| crystal | symmetry | system | functional | remark | result | lab value |
|---|---|---|---|---|---|---|
| I4/mmm TiAl3(001) on P-4m2 AlGaAs2(100) [zincblende (110)] | - | - | r2SCAN+rVV10 with HSE06 band edges | this method failed a lab check: a barrier's change between two metals on one substrate | electron injection barrier 0.89 eV; hole injection barrier 0.86 eV | - |
| orthorhombic CaPbMnSe₃ | Cmcm, no. 63 | - | r2SCAN+rVV10 | - | energy above the ground-state hull 93 meV/atom; cohesion energy 4.03 eV per atom; mass density 5.75 g/cc; ΔH_f (incl. SOC) -1.178 eV per atom | - |
| Sr3Ac2UN6 | C2/m | - | r2SCAN shifted to the HSE06 gap | - | computed absorption threshold measured from the band-gap energy 0.40 eV; photon energy hν at the 10 per micron onset of direct absorption 2.69 eV; coefficient of direct absorption for 589 nm light 0.079 per μm; photovoltaic efficiency limit of a 0.5 μm film from direct optical transitions 13.9 % | - |
| rhombohedral Y₈CP₃Se₄ | R3̄m, no. 166 | - | r2SCAN meta-GGA | - | bare conduction-electron plasma energy E_p 3.83 eV; minimum unscreened plasma energy over polarizations 3.29 eV; ħω of the lowest plasmon 16.71 eV; solar-weighted absorptance of an optically thick sample 63 %; T_lum (film thickness 10 nm) 61 %; hyperbolic bandwidth 0.14 eV | - |
| tetragonal MnFeCo₂ | P4/mmm, no. 123 | - | r2SCAN meta-GGA | - | mean Mn Bader volume 10.9 Å3; mean Fe Bader volume 10.8 Å3; mean Co Bader volume 12.3 Å3 | - |
| 2D heterostructure WSeS/PtTe₂ | - | - | r2SCAN+rVV10 | - | interlayer binding energy per unit area 15.79 meV/Å²; interlayer spacing 3.585 angstrom; interface dipole energy 0.085 eV | - |
| hexagonal Tl₂Te | P6₃/mmc, no. 194 | - | r2SCAN+rVV10 | - | cell volume per atom 35 Å³/atom | Tl2Te (C2/c): volume = 32.68 Å³/atom (293 K, diffraction) |
| MgTi2O4 | P1 | - | r2SCAN+U | - | conduction-band density-of-states effective mass 5.5 m0; 300 K effective density of conduction-band states N_C 3.3e+20 per cm³; energy of the next same-spin conduction band above the lowest conduction band 0.06 eV; ΔE from CBM to opposite-spin CBM 0.15 eV; effective mass of a hole (m*_h) 4.7 m0; effective hole mass for density of states calculations 7.1 m0 | - |
| BiFeSbO6 | P312 | at 300 K | r2SCAN+U | metallic, and in good metals electrons carry most of the heat; the lattice part leaves out scattering by electrons, so may be too high | κ_lat 5.3 W/m-K; monoisotopic lattice thermal conductivity 5.3 W/m-K; lattice thermal conductivity at a crystallite size of 100 nm 3.6 W/m-K; lattice thermal diffusivity 2.0 mm²/s; volumetric heat capacity at constant volume 2.62 MJ/(m³ K); heat-capacity-weighted anharmonic linewidth-to-frequency ratio in percent 2.0 | - |
| tetragonal Ti₅Co₄In | P4/mmm, no. 123 | - | r2SCAN meta-GGA | - | L* 75; a* coordinate in CIELAB color space 2; CIE b* -3; CIE 1976 a,b chroma 4 | - |
| hexagonal YThBeAl₂Si₃ | P6₃mc, no. 186 | - | r2SCAN meta-GGA | - | net magnetic moment μ 0.0 μB per atom | - |
| tetragonal YPd₄As₂ | P4₂/mnm, no. 136 | - | r2SCAN meta-GGA | - | C_abs/V of a small sphere in water (400–700 nm) 23 μm²/μm³; C_abs/V of a small sphere in water (700–1350 nm) 5.8 μm²/μm³ | - |
| trigonal CsKZrF₆ | P312, no. 149 | - | r2SCAN meta-GGA | - | bulk modulus B 16 GPa | - |
| La2NiPt3P4 | P-4m2 | - | r2SCAN meta-GGA | - | N(E_F) with SOC 0.32 per eV per atom; binding energy per atom relative to free atoms (SOC included) 5.23 eV per atom | - |
| ZnSe | P4/nmm | - | HSE06 with spin-orbit coupling | - | computed band gap E_g 2.5 eV | ZnSe (phase not stated): band gap = 2.83 eV (10 K) |
| tetragonal YNbO4 | I41/a | +1% biaxial strain in the (001) plane | r2SCAN meta-GGA | - | cell volume per atom 13 Å³/atom | unstrained YNbO4 (C2/c): volume = 12.22 Å³/atom (diffraction) |
| rhombohedral BaIn₃Bi₃ | R3̄, no. 148 | - | r2SCAN+rVV10 | - | closest In–Bi contact distance 2.98 angstrom; closest Ba–Bi contact distance 3.58 angstrom | - |
| hexagonal CO₂ | P6₂22, no. 180 | - | DFT-LDA | - | conduction-band effective mass 1.16 m0 | - |
| rhombohedral MgAl₂TiO₆ | R3, no. 146 | - | r2SCAN meta-GGA | - | first-order pressure coefficient of the electronic gap 8.8 meV/GPa; computed band gap volume deformation potential -1.91 eV; computed dE_g^dir/d ln V -1.89 eV; bulk modulus of elasticity 217 GPa | - |
| monoclinic KCrP₂Se₃S₄ | C2, no. 5 | - | r2SCAN+rVV10 shifted to the HSE06 gap | - | index of refraction along c at a wavelength of 589 nm 2.44; n (E ∥ b, λ = 589 nm) 2.59; RI (589 nm, ⊥ bc plane) 2.74 | - |
| orthorhombic In₂AmTe₄ | Cccm, no. 66 | - | r2SCAN+rVV10 | - | In 5s partial density of states at the Fermi level per eV per In atom 0.004; In 5p partial density of states at the Fermi level per eV per In atom 0.002; Am 6d partial density of states at the Fermi level per eV per Am atom 0.010; Am 5f partial density of states at the Fermi level per eV per Am atom 0.47; Te 5s partial density of states at the Fermi level per eV per Te atom 0.001; Te 5p partial density of states at the Fermi level per eV per Te atom 0.012 | - |
| cubic AlRhPdZn | F4̄3m, no. 216 | - | r2SCAN meta-GGA | - | mass density 9.223 g/cc; mean nearest-neighbour distance 2.603 angstrom; lattice constant a 6.012 angstrom; average distance from the Al site to its 8 nearest neighbors 2.603 angstrom | - |
| monoclinic NiAu₂F₈ | P2₁/c, no. 14 | T/K = 600 | r2SCAN+U | - | median group velocity of heat-carrying phonons along the direction of highest thermal conductivity 1.3 km/s; median lifetime of the phonons responsible for heat conduction along the easiest heat-flow direction 3.4 ps | - |
| trigonal LiCuMgSe₂ | P3m1, no. 156 | - | r2SCAN meta-GGA | - | mass density 4.67 g/cc; formation energy ΔE_cp relative to the most competing phases 53 meV/atom; cohesion energy 3.46 eV per atom | - |
| trigonal SrGaSiH | P3m1, no. 156 | under biaxial strain of -2.4% in the (101̄0) plane | r2SCAN meta-GGA | - | E_strained − E_unstrained 8.815 meV/atom; average in-plane stress (tensile positive) -3.208 GPa | - |
| orthorhombic Ru₆ZnAl₅ | Immm, no. 71 | - | r2SCAN meta-GGA | - | elastic constant C44 140 GPa; elastic constant C55 80.3 GPa; elastic constant C66 140 GPa | - |
| TiNi12Sn3 | P4/mmm | - | r2SCAN meta-GGA | - | N(E_F) with SOC 0.44 per eV per atom | - |
| orthorhombic CaGa₂O₄ | Ama2, no. 40 | - | r2SCAN meta-GGA | - | formation enthalpy -2.4 eV per atom | - |
| P6₃/mmc WS₂(0001)/P6₃/mmc MoS₂(0001) junction | - | - | r2SCAN+rVV10 with HSE06 band edges | - | valence band offset (film relative to the substrate) 0.230 eV; conduction band offset (film relative to the substrate) 0.288 eV | - |
| triclinic K₂SnSeTe | P1̄, no. 2 | arsenic incorporated on the selenium sublattice, 1 out of 6 | DD-PBE0 | doubtful: a hybrid seldom loses a moment, so this one has probably kept a false state from its start | computed widest DOS gap near the Fermi level E_F 1.112 eV; computed gap between the highest occupied and lowest unoccupied levels 0.000 eV; net spin magnetization integrated over the cell 0.000 μ_B; maximum atom-resolved spin moment 0.000 μ_B | - |
| HoOF | R-3m | - | r2SCAN meta-GGA | - | in-plane (ab) electron effective mass 0.90 m0 | - |
| tetragonal Ag₂InGaSe₄ | I4̄, no. 82 | hole trapped by its own lattice distortion | r2SCAN+rVV10 | no self-trapped carrier was found | trapping energy 0.00 eV | - |